In(101)/NiTe2(0001) by r2SCAN+rVV10 => work of separation W_sep 0.81 J m-2, minimum atom–atom distance between film and substrate 3.08 Å, contact potential difference V_CPD -0.69 eV
PdAuNiSn (P3m1, no. 156) by GGA-PBEsol (remark: without LO-TO splitting) => top zone-centre optical mode 252 cm⁻¹
CaFeIr (Imma, no. 74) by r2SCAN meta-GGA => Ca 3d projected DOS at the Fermi level (states/eV per Ca atom) 0.36, Fe 3d projected DOS at the Fermi level (states/eV per Fe atom) 0.76, Ir 5d projected DOS at the Fermi level (states/eV per Ir atom) 0.45
Al-Zr-K-B-O glass (cation ratio Al:Zr:K:B = 49:20:17:14) by r2SCAN+rVV10 (remark: a learned potential made the glass) => volumetric mass density 3.167 g/cc, Young's modulus E 79.585 GPa, avg. CN of cations 5.053, average bond length 2.128 Å, E_form -3.098 eV atom⁻¹
RuAl(110) deposited on Pt2Si(101) (ThH2 type) by r2SCAN+rVV10 (remark: this method failed its lab check) => work of separation W_sep 3.29 J m-2, work of adhesion (limited to the metal's work of cohesion) 3.29 J m-2, contact angle (CA) 77 °
CuHg2AlS4 (I-4, no. 82), wavelength: 940, thickness: 600, diameter: 5, bias: 1.2, gap: HSE06, bands: hse06, shift: -0.11 by HSE06, with r2SCAN's spin-orbit correction and a shift set by hand (remark: with an input set by hand) => computed absorber energy bandgap (Eg) in the photodiode 1.24 eV
Mg4Rh2SnSi (P-6m2, no. 187) by r2SCAN meta-GGA => average Bader volume of Mg 6.7 Å3, average Bader volume of Rh 34.0 Å3, average Bader volume of Sn 26.2 Å3, average Bader volume of Si 23.4 Å3
LaBi2O4At (P4/mmm, no. 123) by r2SCAN + spin-orbit coupling => spin splitting of the valence band 0.00 meV, spin-splitting parameter α of the valence band 0.00 eV Å, conduction-band spin splitting 0.00 meV, spin-splitting parameter α of the conduction band 0.00 eV Å
tetragonal zirconium dioxide, interstitial B (B_i) diffusion, +3 charge state by r2SCAN meta-GGA (remark: With this defect the whole of the smaller supercell can distort from the tetragonal structure, and fall in r2SCAN by 0.2 eV; this method missed its lab check) => hopping barrier within the (0 0 1) plane 1.14 eV
Mo3As5 (Pm, no. 6) by r2SCAN+rVV10 => ΔEf -0.25 eV atom⁻¹
HfZrZn2 (Fm-3m, no. 225) by DFT-LDA => cell volume per atom 16.7 Å^3/atom
SnGeSi2 (I-42d) by r2SCAN meta-GGA => ΔEf 0.10 eV atom⁻¹
CsTlBr4 (cesium tetrabromothallate(III)) (P2_12_12_1, no. 19) by r2SCAN+rVV10 => C44 5.2 GPa, C55 4.7 GPa, C66 4.3 GPa
tungsten-molybdenum-silicon-boron glass (32 at.% W, 18 at.% Mo, 10 at.% Si and 40 at.% B) by r2SCAN meta-GGA (remark: a learned potential made the glass) => volumetric mass density 11.70 g/cc, average coordination number Z 10.6, average bond length 2.533 Å, E_form -0.00756 eV atom⁻¹
Ba6Bi2Te3O18 (Immm, no. 71), (001) surface, top layer 2 O, then BiTeO2 by r2SCAN meta-GGA => surface energy 0.86 J m-2
Y3Mg3AuAl2 (P-62m, no. 189) by r2SCAN meta-GGA => real part of the dielectric function at 633 nm -8.4, imaginary part of the dielectric function at 633 nm 22
Sc2Rh3In (P-3m1, no. 164) by r2SCAN meta-GGA => electron–phonon coupling constant λ 0.07, relative contribution of the three lowest phonon branches to λ 15 %, superconducting critical temperature Tc 0.00 K, anisotropic superconducting transition temperature 0.00 K, renormalized Sommerfeld coefficient γ0(1 + λep) 2.8 mJ/(K² mol of formula units), DOS at EF summed over both spin channels 0.18 per eV per atom
Ni2Al (Pnma, no. 62) by r2SCAN meta-GGA => Ni 3d projected DOS at the Fermi level (states/eV per Ni atom) 0.65, Al 3p projected DOS at the Fermi level (states/eV per Al atom) 0.23
CsKYb2P2 (P4mm, no. 99) by r2SCAN+rVV10 => average Cs vibrational frequency ωav 55 cm⁻¹, average K vibrational frequency ωav 79 cm⁻¹, average Yb vibrational frequency ωav 84 cm⁻¹, average P vibrational frequency ωav 202 cm⁻¹
Ti2AlN (P4/nmm) by r2SCAN meta-GGA => rigidity modulus 93 GPa, elastic modulus 233 GPa; vs lab value: Ti2AlN (MAX phase, hexagonal, P63/mmc): shear modulus 124 GPa; Ti2AlN (P63/mmc): Young's modulus 285 GPa (polycrystal, resonant ultrasound spectroscopy)
Ca0.5Ba0.5F2 (Pnma), random alloy by HSE06 hybrid DFT (remark: The cell didn't keep the structure that is given, since its atoms lie 0.36 Å (rms) from their sites, so its values are those of a distorted form) => computed energy gap 8.92 eV
Th2BiP (R-3m) by r2SCAN meta-GGA => rigidity modulus 43 GPa, elastic modulus 111 GPa
Ac6TcO12 (R-3, no. 148) by HSE06 hybrid DFT => computed energy gap 1.55 eV
LaPdGa (Pnma, no. 62) by r2SCAN meta-GGA => La 5d projected DOS at the Fermi level (states/eV per La atom) 0.56, La 4f projected DOS at the Fermi level (states/eV per La atom) 0.078, Pd 4d projected DOS at the Fermi level (states/eV per Pd atom) 0.12, Ga 4s projected DOS at the Fermi level (states/eV per Ga atom) 0.039, Ga 4p projected DOS at the Fermi level (states/eV per Ga atom) 0.43